monoclinic Cu6Sn5: calculated and measured properties

Bulk modulus. Measurements give 84.4 GPa (ultrasonic pulse-echo). Calculations give 95.3 GPa with AM05, 104 GPa with HSE06+D3, 70 GPa with BEEF-vdW, 50.3 GPa with vdW-DF2, 87.5 GPa with PBE0, 91.8 GPa with vdW-DF-cx, 60.2 GPa with BLYP, 84.3 GPa with DFT-HSE06, 96.7 GPa with DFT-PBEsol, 107 GPa with DFT (LDA), 100 GPa with r2SCAN+D3, 83.7 GPa with rev-vdW-DF2, 94 GPa with DFT-r2SCAN and 80.6 GPa with DFT-PBE.

Heat capacity at 300 K. Measurements give 278.9 J/(mol K) (heat capacity, polycrystal, 295 K, differential scanning calorimetry). Calculations give 277.2 J/(K mol Cu6Sn5) with r2SCAN, quasi-harmonic to first order, at constant pressure, with the electrons' part, if any and 277.2 J/(K mol Cu6Sn5) with DFT-r2SCAN.

Volume. Experiment gives 17.78 Å³/atom (diffraction). Calculations give 21.02 Å³/atom with vdW-DF2, 17.29 Å³/atom with HSEsol, 19 Å³/atom with RPBE, 17.88 Å³/atom with PBE0, 16.79 Å³/atom with DFT (LDA), 17.09 Å³/atom with revPBE+D3, 17.97 Å³/atom with vdW-DF3-opt2, 19.93 Å³/atom with BLYP, 17.37 Å³/atom with DFT-PBEsol, 17.97 Å³/atom with DFT-HSE06, 18.38 Å³/atom with DFT-PBE, 17.66 Å³/atom with DFT-r2SCAN, 18.45 Å³/atom with optB88-vdW and 17.4 Å³/atom with r2SCAN+rVV10.

Resistivity at 300 K. Measurements give 17.5 μΩ cm (polycrystal, 295 K, van der Pauw). Calculations give 11 μΩ cm with DFT-PBEsol.

Band gap. Experiment gives 0 eV (metallic, no gap). Calculations give 0.00 eV with SG4, 0.00 eV with r2SCAN+rVV10, 0.00 eV with DFT-r2SCAN, 0.00 eV with DFT-PBEsol, 0.00 eV with DFT (LDA), 0.00 eV with DFT-HSE06 and 0.00 eV with WC.

Young's modulus. In the lab it is 112.3 GPa (nanoindentation), 85.56 GPa (293 K, static compression test), 130 GPa (nanoindentation) and 94.4 GPa (ultrasonic pulse-echo). Calculations give 125 GPa with r2SCANh, 76.2 GPa with B3LYP, 121 GPa with DFT (LDA), 129 GPa with PBE0, 110 GPa with DFT-PBEsol, 99.9 GPa with optB86b-vdW, 109 GPa with DFT-HSE06, 83.9 GPa with rVV10, 120 GPa with r2SCAN+D3, 85.6 GPa with optB88-vdW, 91.7 GPa with DFT-PBE, 95.4 GPa with vdW-DF3-opt2, 110 GPa with DFT-r2SCAN and 83.5 GPa with RPBE.

Shear modulus. In the lab it is 32.68 GPa (293 K, from Young's modulus and Poisson's ratio measured in compression) and 35.9 GPa (ultrasonic pulse-echo). Calculations give 51.5 GPa with PBE0, 42.6 GPa with DFT-HSE06, 48 GPa with HSEsol, 32.5 GPa with optB88-vdW, 41.8 GPa with DFT-PBEsol, 31.7 GPa with BEEF-vdW, 35 GPa with DFT-PBE, 41.2 GPa with vdW-DF-cx, 18.2 GPa with vdW-DF2, 46 GPa with r2SCAN+D3, 46.1 GPa with DFT (LDA), 38.2 GPa with optB86b-vdW, 46 GPa with r2SCAN+rVV10 and 42.4 GPa with DFT-r2SCAN.

Poisson's ratio. Measurements give 0.31 (ultrasonic pulse-echo). Calculations give 0.254 with PBE0, 0.303 with r2SCAN+D4, 0.311 with DFT (LDA), 0.3 with DFT-r2SCAN, 0.31 with DFT-PBE, 0.315 with rVV10, 0.275 with HSE06+D3, 0.3 with revPBE+D3, 0.311 with DFT-PBEsol, 0.331 with BLYP, 0.316 with B3LYP, 0.319 with optB88-vdW, 0.303 with BEEF-vdW and 0.284 with DFT-HSE06.

Thermal expansion at 300 K. Experiment gives 16.3 10⁻⁶/K (polycrystal, 293 K, push-rod dilatometry from -50 to 200 C). Calculations give 17.8 10⁻⁶/K with r2SCAN, quasi-harmonic to first order and 18.1 10⁻⁶/K with DFT-r2SCAN.

Formation energy. In the lab it is -77.4 kJ/mol, or -0.07293 eV/atom (formation enthalpy, η', 298 K). Calculations give -0.015 eV/atom with PBE0, 0.013 eV/atom with r2SCAN+D3, -0.034 eV/atom with vdW-DF-cx, 0.006 eV/atom with rVV10, -0.041 eV/atom with MS2, 0.019 eV/atom with DFT-r2SCAN, -0.022 eV/atom with DFT-HSE06, 0.028 eV/atom with revPBE+D3, -0.014 eV/atom with DFT-PBE, -0.026 eV/atom with vdW-DF3-opt2, -0.047 eV/atom with HSEsol, -0.007 eV/atom with r2SCAN+rVV10, -0.04 eV/atom with DFT (LDA) and -0.053 eV/atom with DFT-PBEsol.